Simulation summary

Crystal & Space group & System & Method & Remark & Result & measured \\
\hline
film of fcc Ni (100) on cubic RuSi (100) & - & - & r2SCAN+rVV10 & - & shortest interfacial contact distance 2.25 Å; interface dipole (ID) 0.48 eV & - \\
Ba₅IrIn & C2/c, no. 15 & - & r2SCAN & - & DOS(E_F) (with SOC) 0.75 per eV per atom & - \\
Ge₃₅As₅Se₆₀ glass (at.%) & - & - & r2SCAN+rVV10 & a learned potential made the glass; its conductivities tend to be high & minimum thermal conductivity at 300 K (Cahill-Pohl model) 0.28 W/m-K; Cahill-Pohl lower limit to the thermal conductivity at high T 0.29 W/m-K; speed of sound (longitudinal) 2.33 km s⁻¹; transverse sound velocity 1.29 km s⁻¹ & - \\
U₂Np₃O₁₀ & P1̄, no. 2 & - & r2SCAN+U & - & abs(m_spin) on U (SOC) 1.57 μB; abs(m_spin) on Np (SOC) 2.56 μB; net spin moment with SOC 12.42 μB per formula unit & - \\
Hf₃TaC₃N & Pm3̄m, no. 221 & isolated Cu solute atom & r2SCAN & - & enthalpy of dissolution per Cu atom 2.82 eV; dissolution energy of copper at saturation 2.82 eV; Cu-induced volume change per dopant atom -1.3 Å3; ΔH_sol(saturation) − ΔH_sol(elemental reference) 0.00 eV & - \\
KGaSi & P-6m2 & - & r2SCAN & - & ΔE(VB1–VB2) 0.00 eV & - \\
film of bcc Li (110) on hexagonal Hf₅Si₃ (101̄0) & - & - & r2SCAN+rVV10 & - & W_sep 2.00 J/m2; shortest interfacial contact distance 2.55 Å; Φ(Li) − Φ(Hf₅Si₃) -1.12 eV & - \\
K₂Zn(SeO₃)₂ & R3̄m, no. 166 & - & r2SCAN & - & rms displacement of O along c at 298 K 0.122 Å; 298 K rms displacement ⟨u_⊥c²⟩^(1/2) of oxygen atoms 0.120 Å & - \\
NbVPd6 & P4/mmm & - & r2SCAN & - & ⟨q_Bader⟩(Nb) 1.52 e; ⟨q_Bader⟩(V) 1.20 e; ⟨q_Bader⟩(Pd) -0.45 e & - \\
La2Fe2P2N & C2/m & - & PET-OMat-S (machine-learned potential) & - & cell volume per atom 16.7 Å3/atom & - \\
ordered AgCd₀.₅Zn₁.₅GaS₄ & P1, no. 1 & ε = +3% along [010], all other strain components zero & HSEsol & - & calculated direct gap E_g,dir 2.447 eV & - \\
In₄Ga₂PAs₅ & P1, no. 1 & neutral missing In atom (V_In) (site 2 of 4), 36-atom simulation cell, with respect to the elemental phases & r2SCAN+D3(BJ) & - & energy of formation 4.08 eV & - \\
KGe2N3 & Cmc21 & - & r2SCAN & - & n(K 3p) per atom summed over filled states 6.0; normalized first moment of the occupied K 3p projected density of states about the VBM -12.59 eV; n(Ge 4s) per atom summed over filled states 0.8; normalized first moment of the occupied Ge 4s projected density of states about the VBM -10.36 eV; n(Ge 4p) per atom summed over filled states 1.3; normalized first moment of the occupied Ge 4p projected density of states about the VBM -4.63 eV & - \\
BaCoP₂O₇ & P1̄, no. 2 & - & HSE06 & - & calculated minimum direct band gap 4.97 eV & - \\
La₃In₂Ga & P3̄m1, no. 164 & - & r2SCAN & - & absolute value of the nuclear quadrupole coupling constant of gallium 7.27 MHz; position of the highest-frequency peak in the gallium NQR spectrum 3.64 MHz & - \\
CsHoSiS4 & P212121 & - & r2SCAN+rVV10 & - & average on-site harmonic force constant for cesium 29 N/m; average on-site harmonic force constant for holmium 128 N/m; average on-site harmonic force constant for silicon 326 N/m; average on-site harmonic force constant for sulfur 145 N/m & - \\
rock-salt cadmium sulfide & - & - & CHGNet 0.3.0 (machine-learned potential) & - & cell volume per atom 20.8 Å3/atom & CdS (F-43m): volume 24.81 Å³/atom (diffraction) \\
HoCoIn₅ & P4/mmm, no. 123 & - & r2SCAN & - & L* 84; CIELAB a* -4; CIELAB b* 1; C* (CIELAB color) 4 & - \\
Na₃Ga₃Te₂O₁₂ garnet & - & - & r2SCAN & - & B_0 114 GPa & - \\
Mg₂Cd₄Se₂S₃Te & Cm, no. 8 & +3.6% shear deformation between [100] and [010] & evGW@r2SCAN & - & calculated energy band gap 2.44 eV & - \\
MoPtAl₂ & P4/mmm, no. 123 & under biaxial strain of -1% in the (001) plane & PET-MAD-S 1.6 (machine-learned potential) & without LO-TO splitting & top zone-centre optical mode 384 cm⁻¹ & - \\
Ti₃VGa₂ & Cmmm, no. 65 & - & r2SCAN & - & Im ε_inter at ħω = 3 eV 19; Im ε_inter at ħω = 5 eV 8.9 & - \\
YScPd4Al2 & P-6m2 & - & r2SCAN & - & ε′(633 nm) -3.9; imaginary part of the dielectric function at 633 nm 8.2 & - \\
Te2Se & P63mc & - & r2SCAN + spin-orbit coupling & The undoped crystal's own electrons and holes change the coefficient by 10 μV/K or more up to 10¹⁹ per cm³ at 600 K and up to 10²⁰ at 900 K, and the second set's often at heavier doping and lower temperature too. Those values, of which some even have their sign reversed, hang on the gap, and on giving electrons and holes the same relaxation time. r2SCAN usually makes a gap too narrow. HSE06 gives these bands a gap of 0.41 eV & intrinsic Seebeck coefficient at 300 K -58 μV/K; intrinsic Seebeck coefficient at 600 K -41 μV/K; intrinsic Seebeck coefficient at 900 K -34 μV/K & - \\
ScGaO₃ & Pnma, no. 62 & - & r2SCAN & - & K/G 2.23; speed of sound (longitudinal) 7.86 km s⁻¹; sound velocity v_T (shear mode) 4.17 km s⁻¹; v_m 4.66 km s⁻¹; θ_D 644 K; glass limit of κ_lat 1.9 W/m-K & - \\
Sr₆GaN₅ & P6₃/mcm, no. 193 & - & r2SCAN & - & compressive thermal stress along a per unit temperature rise in a fixed cell at 300 K 2.3 MPa/K; b-axis thermal pressure coefficient at 300 K 2.3 MPa/K; c-axis thermal pressure coefficient at 300 K 2.4 MPa/K & - \\
WGeO₄ & P4/mmm, no. 123 & - & PBEsol & - & cell volume per atom 9.6 Å3/atom & - \\
film of fcc Ag (111) on monoclinic Zn₂V₂O₇ (110) & - & - & r2SCAN+rVV10 with HSE06 band edges & this method failed a lab check: a barrier's change between two metals on one substrate & electron injection barrier 0.393 eV; hole injection barrier 3.06 eV & - \\
(0001)-oriented Zr₅Pb₃S surface & P6₃/mcm, no. 193 & top layer ZrS (out of Zr₂S), then Zr₃Pb₃ & r2SCAN & - & vacuum work function 3.62 eV & - \\
Cs2In6Ge3Te14 & P-3m1 & - & HSE06 & - & calculated energy band gap 1.14 eV & - \\
Ba₃YB₉O₁₈ & P6₃/m, no. 176 & valence-band holes & HSE06 + spin-orbit coupling & The holes are so heavy that they may hop rather than move in bands, which the calculation assumes & S (300 K, doping 1e+18 cm⁻³) 706 μV/K; S (300 K, doping 1e+19 cm⁻³) 508 μV/K; S (300 K, doping 1e+20 cm⁻³) 310 μV/K; S (300 K, doping 1e+21 cm⁻³) 117 μV/K & - \\
ScCo₃Si₂ & C2/m, no. 12 & - & r2SCAN & - & cell volume per atom 12.8 Å3/atom & - \\